Calculated properties

We ran DFT-r2SCAN on Al4GdNd3O12 (Pm) and found that its cell volume per atom is 11 Å^3/atom. When W3Ta (Pm-3n) is calculated with DFT-r2SCAN, the cell volume per atom is 17 Å^3/atom. We ran GFN1-xTB (tight binding) on Cu7Cd (Fm-3m) and found that its cell volume per atom is 15 Å^3/atom. We ran DFT-r2SCAN on Bi2HoO4I (P4/mmm) and found that its cell volume per atom is 18 Å^3/atom. As measured, it has a volume of 18.15 Å³/atom (diffraction). We ran DFT-r2SCAN on Ti2Fe5SiB2 (P4/mbm) and found that its cell volume per atom is 10 Å^3/atom. When Pd2Sr2Ba (P4/mbm) is calculated with DFT-r2SCAN, the cell volume per atom is 31 Å^3/atom. We ran DFT-HSE06 on Sr2TaNbN2O4 (I4) and found that its cell volume per atom is 13 Å^3/atom. When Mg2GaGe (R3m) is calculated with DFT-r2SCAN, the cell volume per atom is 21 Å^3/atom. When Al2InScN4 (R-3m) is calculated with DFT-r2SCAN, the cell volume per atom is 10 Å^3/atom. When MoNbTi2N4 (P-6m2) is calculated with PET-OMAD-S (machine-learned potential), the cell volume per atom is 10 Å^3/atom. When a disordered solid solution of La2Sn0.5Zr1.5O7 (Fd-3m) is calculated with DFT-r2SCAN, the cell volume per atom is 14 Å^3/atom. When NiPt2Fe (P4/mmm) (-2.25% [001] uniaxial strain) is calculated with rev-vdW-DF2, the cell volume per atom is 13 Å^3/atom. We ran DFT-r2SCAN on GaFeIr2 (P4/mcc) and found that its cell volume per atom is 14 Å^3/atom. We ran DFT-r2SCAN on CuAu2 (Cmcm) (+2% biaxial strain parallel to (001)) and found that its cell volume per atom is 16 Å^3/atom. We ran PET-OMat-S (machine-learned potential) on AlInS2 (C2) (remark: doubtful: it relaxed to a cell whose proportions differ from the given one's by over 8%) and found that its cell volume per atom is 31 Å^3/atom. We ran DFT-PBEsol on BiCa2Sb2 (Immm) and found that its cell volume per atom is 29 Å^3/atom. When TlKCl4 (I41/a) (+1.5% biaxial strain parallel to (100)) is calculated with PET-MAD-S 1.6 (machine-learned potential), the cell volume per atom is 31 Å^3/atom. In the lab, unstrained TlKCl4 (I41/a) shows a volume of 30.33 Å³/atom (diffraction). When Mg2Au2Ga (Immm) is calculated with DFT-r2SCAN, the cell volume per atom is 19 Å^3/atom. We ran DFT-r2SCAN on a disordered solid solution of ZnSeS (S content 36.4%) (F-43m) and found that its cell volume per atom is 22 Å^3/atom. We ran MACE-MPA-0 (machine-learned potential) on Hf3ZrN4 (Pmmm) and found that its cell volume per atom is 12 Å^3/atom. We ran DFT-r2SCAN on Be4AgSbO7 (P63mc) and found that its cell volume per atom is 9 Å^3/atom. When ScAsTe (Pnma) is calculated with DFT-r2SCAN, the cell volume per atom is 22 Å^3/atom. We ran DFT-r2SCAN on Ga4CoTbGe (P4/mmm) and found that its cell volume per atom is 17 Å^3/atom. We ran DFT-r2SCAN on InNi2Se3 (P-3m1) and found that its cell volume per atom is 19 Å^3/atom.